{"compound": "Y8RuAl3", "space_group": "P63mc", "method": "r²SCAN", "volume [Å³ per atom]": 26.4}
{"compound": "GaAl3B2N6", "space_group": "P3m1", "method": "r²SCAN", "volume [Å³ per atom]": 9.1}
{"compound": "MgAg6Al6", "space_group": "P6/mmm", "method": "r²SCAN", "volume [Å³ per atom]": 17.2}
{"compound": "Pt3Au6ZnHg2", "space_group": "Cmm2", "system": "-1% (100) biaxial strain", "method": "r²SCAN", "volume [Å³ per atom]": 17.1}
{"compound": "PtCrO4", "space_group": "Cmmm", "method": "HSE06", "volume [Å³ per atom]": 10.0}
{"compound": "C15H10MnO7", "space_group": "C2/c", "method": "r2SCAN+rVV10", "volume [Å³ per atom]": 9.8}
{"compound": "NaTl3In2Br6", "space_group": "C2/m", "method": "r2SCAN+rVV10", "volume [Å³ per atom]": 33.6}
{"compound": "InGaBP3", "space_group": "P63mc", "system": "-3% (0001) biaxial strain", "method": "GGA-PBEsol", "volume [Å³ per atom]": 17.8}
{"compound": "SrMgAu2Ga2", "space_group": "C2/m", "method": "r²SCAN", "volume [Å³ per atom]": 21.4}
{"compound": "Al2BiAs", "space_group": "I-42d", "method": "r2SCAN+rVV10", "volume [Å³ per atom]": 26.8}
{"compound": "CuFeO2", "space_group": "R-3", "method": "r2SCAN+U", "volume [Å³ per atom]": 15.3, "expt.": "CuFeO2 (R-3m): volume 11.41 Å³/atom (diffraction)"}
{"compound": "CaNiOTe", "space_group": "P21/m", "method": "r²SCAN", "volume [Å³ per atom]": 18.5}
{"compound": "La2SnBr2", "space_group": "R-3m", "method": "HSE06+D3", "volume [Å³ per atom]": 36.3}
{"compound": "ScIn2AlN4", "space_group": "P2/m", "method": "GGA-PBEsol", "volume [Å³ per atom]": 11.2}
{"compound": "PdHF6", "space_group": "C2/m", "system": "-1.5% (001) biaxial strain", "method": "r2SCAN+D3(BJ)", "volume [Å³ per atom]": 11.2}
{"compound": "Ag2FeSnSe4", "space_group": "Pmn21", "method": "r2SCAN+rVV10", "volume [Å³ per atom]": 25.9}